First-principles data

r²SCAN predicts that MgIr5B4 in Immm has a calculated bandgap energy of 0.0 eV.

r2SCAN+rVV10 gives Hg2SiSBr3 in P-1 a net magnetic moment μ of 0.0 Bohr magnetons per atom.

HSE06 gives v(Si)^{0} (site 5 of 5) in SnSi5C6 in P3m1 (36 atoms per supercell) (remark: doubtful: the moment doesn't fit the electron count, so bands are partly filled on this k-mesh) a calculated largest energy gap near the Fermi level of 0.608 eV, a calculated ε(lowest unoccupied) − ε(highest occupied) of 0.000 eV, a net magnetic moment of the simulation cell (spin only) of 1.111 μB and a largest local magnetic moment (spin contribution) of 0.366 μB.

GW (G₀W₀@PBE) gives rocksalt CaSe (uniaxial strain ∥ [001]: +2%) a calculated bandgap energy of 3.6 eV. When unstrained CaSe (NaCl type, Fm-3m) is measured, the band gap is 3.85 eV (single crystal, 2 K, indirect, X conduction band to Gamma valence band).

r2SCAN+rVV10 gives LiNbRhGa in F-43m a static dielectric constant κ of 36.

r2SCAN+rVV10 gives CsCdSbTe2S in Cmc21 a density of 5.30 g/cm3, an energy above the convex hull of competing phases of 14 meV per atom and an E_coh per atom of 2.85 eV atom⁻¹.

PBEsol with the coupling to phonons predicts that BaOs2P2 in I4/mmm has an electronic heat capacity coefficient γel of 5.76 mJ/(mol K²).

a learned potential, on a structure that the potential relaxed and DFT didn't predicts that Y2GeO2 in I4/mmm has a V_MLIP (MLIP-relaxed geometry, not DFT-relaxed) of 18.61 Å^3/atom, a MLIP formation energy (MLIP-relaxed structure, no DFT relaxation) of -2.725 eV atom⁻¹ and a MLP-predicted formation energy with respect to competing phases for a structure relaxed by the MLP only, without DFT of 206 meV per atom.

r²SCAN predicts that Mg3WN4 in I-42m has a net magnetic moment μ of 0.0 Bohr magnetons per atom.

PBE+D3(BJ) gives a two-dimensional (2D) nanosheet of NiPS3 in C2/m (2 layers thick) (remark: not the ground state) a cleavage energy Ecl of 0.4 J/m2.

PBEsol predicts that NiAgCu2 in I4/mmm has a bulk resistivity at room temperature of 3 μΩ cm.

PET-OMAD-S (machine-learned potential) predicts that AuAg2In in P-3m1 has a stiffness matrix element C44 of 43.77 GPa, a Voigt-Reuss-Hill Poisson ratio ν_VRH of 0.366, a polycrystalline longitudinal elastic wave velocity vl of 3.453 km/s, an aggregate shear-wave velocity VS of 1.586 km/s and a Debye temperature from elastic constants of 202.5 K.

r²SCAN predicts that Hg2TaS2 in R-3m has a Fermi velocity (RMS average) of 3.45 10⁵ m/s and a r2SCAN mean in-plane plasma frequency ωp,∥ of 3.47 eV.

PBEsol0 gives TaN in I41md a calculated min. direct gap of 1.887 eV.

r²SCAN gives WCoGa8 in Pm-3m an average volume per atom of 18 Å^3/atom.

PBEsol predicts that NaCl-type SnAs has a density of 6.914 g/cm3, an average nearest-neighbor distance ⟨dNN⟩ of 2.854 angstrom, a unit cell dimension a of 5.708 angstrom and a ⟨d⟩ from the As site to its 6 NNs of 2.854 angstrom. In the lab, SnAs (Fm-3m) shows a = 5.725 Å (rock salt).

r2SCAN fit to orders gives CrThSe3 in Pnma a magnon bandwidth from energy mapping of 38 meV, a Curie-Weiss temperature from energy mapping of 131 K and a spin-wave stiffness D from energy mapping of 53 meV Å².

r2SCAN+D3 predicts that NSO3F3 in P1 has a net magnetic moment μ of 0.0 Bohr magnetons per atom.

PBE predicts that hcp Y in P63/mmc (at 1 GPa) has a N(E) within ~0.2 eV of EF of 1.970 states/eV per atom and a ⟨vF⟩ of 2.572 10⁵ m/s.

HSE06 gives Be2H2(NH2)Br in C2 a calculated lowest direct bandgap of 6.25 eV.

PBEsol gives LiAuSn in P63/mmc a phonon-limited electrical resistivity at 300 K in the lowest-resistivity direction of 12.79 μΩ cm, a ratio of the resistivity along the least conductive direction to that along the most conductive of 1.56, a phonon contribution to the electrical resistivity at 77 K (Ziman formula) of 3.71 μΩ cm, a relative temperature coefficient of the electron-phonon resistivity, d(ln ρ)/dT, at 300 K of 0.34 % per K, a τ_Drude(300 K) of 7.1 fs and a ħω_p (PBEsol) of 6.40 eV.

revTPSS gives In2AlAs3 in Imm2 (fixed In2AlP3 cell) a hole conductivity effective mass (directional harmonic mean) of 0.172 m₀.

HSE06 gives BaAgOS in C2/m a calculated lowest direct bandgap of 2.65 eV and a density of 5.71 g/cm3.

r2SCAN+rVV10 gives PdO2 in P-3m1 an average volume per atom of 11 Å^3/atom.

PW91 gives ordered Ta0.5Nb0.5VO5 in Amm2 an average volume per atom of 16 Å^3/atom.

HSE06 predicts that CsBF4 in P63mc has an average volume per atom of 20 Å^3/atom. As measured, CsBF4 (Pnma) has a volume of 18.14 Å³/atom (diffraction).

PBE gives ordered Mg0.5Zn0.5Se in R3m a lowest zone-center optical phonon frequency (negative if imaginary) of 53.31 cm^-1.

PBEsol+DMFT at 600 K with a fixed double counting predicts that Co7Mo9N16 in P-3m1 (double counting: fixed, kelvin: 600) has a magnetic-ion character at the poorer band edge in DMFT, set to 0 if gapless or if a wide band determines the gap of 0.0 % and a site-averaged persistent magnetic moment μ_Co in DMFT of 2.0 μB.

r2SCAN+U predicts that CdNiF6 in P312 (temperature: 300) has a LTC in the direction of easiest heat flow at 300 K from the phonon Boltzmann equation at the r2SCAN level of 3.52 W m-1 K-1, a lattice thermal conductivity along the least conductive direction at 300 K (r2SCAN) of 1.85 W m-1 K-1, a ratio of the largest to the smallest principal lattice thermal conductivity at 300 K calculated with r2SCAN of 1.9, an average LTC at 300 K excluding isotope scattering, from r2SCAN Boltzmann transport calculations of 2.41 W m-1 K-1, a mean relative phonon linewidth at 300 K (BTE, r2SCAN) of 5.3 % and a ratio of coherence conductivity κc to total lattice thermal conductivity κL at 300 K (BTE with the r2SCAN functional) of 13 %.

PBEsol predicts that BeTe in F-43m ((001) in-plane biaxial strain of -0.8%) has a Hill shear modulus of 41.81 GPa, a polycrystalline Young's modulus (Hill) of 102.9 GPa, a strain energy of 1.123 meV per atom, an avg. in-plane stress (+ = tension) of -0.897 GPa and a Voigt-Reuss-Hill Poisson ratio ν_VRH of 0.230.

PBEsol, Reuss's bound at 300 K predicts that NaLaO2 in Fd-3m has a Reuss-averaged bulk modulus at 300 K (PBEsol) of 66.3 GPa.

r²SCAN predicts that CsK2Sb in Fm-3m has an average volume per atom of 40 Å^3/atom.